Simulation summary

crystal, space group, case, functional, result, experimental value
YPd4Ga2, P42/mnm, -, r2SCAN, shortest Pd–Ga bond length 2.49 Å; shortest Y–Ga bond length 3.06 Å, -
CsCuCrTe2Se, P21/m, -, r²SCAN+rVV10, mean atomic volume 28.8 Å3/atom, -
K2O, R-3m, -, r²SCAN+D3(BJ), conduction-band effective mass 0.44 m_e, -
LaAcBiN, P4/nmm, -, r²SCAN+rVV10, E_above_hull 0.0 meV/atom; cohesive energy of the solid 5.33 eV per atom; mass density 8.43 g/cc; ΔH_f (incl. SOC) -1.471 eV per atom, -
YGaSn, P6/mmm, with the lattice vectors of PuGaSn, r2SCAN, reflectivity at 589 nm 64.99 %; index of refraction at 589 nm 3.367; extinction coefficient at 589 nm 4.404; index of refraction at 193 nm 0.730; extinction coefficient at 193 nm 2.502, -
C15 TaV2, -, -, SCAN, bulk modulus B 212 GPa, "bulk modulus 200 GPa (C15, at low temperatures)"
Cs2MoSe4, Pnma, -, r²SCAN+rVV10, mean atomic volume 35.8 Å3/atom, -
Cr2C, Pnnm, -, r2SCAN, mass density 6.06 g/cc; formation energy ΔE_cp relative to the most competing phases 13 meV/atom; cohesive energy of the solid 4.85 eV per atom; density of states at the Fermi energy 0.30 per eV per atom, -
Cs4Sm3TmSe8, R-3m, -, r²SCAN+rVV10, ΔE(VB1–VB2) 0.00 eV, -
C4H10N2O4, P212121, at 8 GPa, rVV10, computed electronic band gap 4.62 eV, "C4H10N2O4 (P212121) at ambient pressure: optical gap 5.1 eV (single crystal, UV-vis absorbance and diffuse reflectance edge)"
kermesite (Sb2OS2), P-1, electrons, r²SCAN+SOC, peak relaxation-time-normalized power factor at 300 K 11 ×10¹⁰ W/(m K² s); peak relaxation-time-normalized power factor at 600 K 23 ×10¹⁰ W/(m K² s); peak relaxation-time-normalized power factor at 900 K 32 ×10¹⁰ W/(m K² s), -
Mg2CdZn4O7, R3m, -, PBEsol, reciprocal of the direction-averaged inverse hole effective mass 0.526 m_e, -
Sc3RhAg, Cmcm, -, r2SCAN, ⟨V_Bader⟩(Sc) 13.7 Å³; ⟨V_Bader⟩(Rh) 29.0 Å³; ⟨V_Bader⟩(Ag) 25.7 Å³, -
Sr4CaO5, I4/m, mobile holes (h⁺), r²SCAN+SOC, Seebeck coefficient at 600 K and a carrier concentration of 1e+18 cm⁻³ 837 μV/K; Seebeck coefficient at 600 K and a carrier concentration of 1e+19 cm⁻³ 639 μV/K; Seebeck coefficient at 600 K and a carrier concentration of 1e+20 cm⁻³ 442 μV/K; Seebeck coefficient at 600 K and a carrier concentration of 1e+21 cm⁻³ 253 μV/K, -
TaAs, I41md, -, r2SCAN, spectral reflectance R(λ) at 450 nm 45 %; spectral reflectance R(λ) at 550 nm 47 %; spectral reflectance R(λ) at 633 nm 48 %; spectral reflectance R(λ) at 650 nm 48 %, -
Cs2KVF6, R-3m, -, r²SCAN+SOC, spin magnetization 0.13 T, -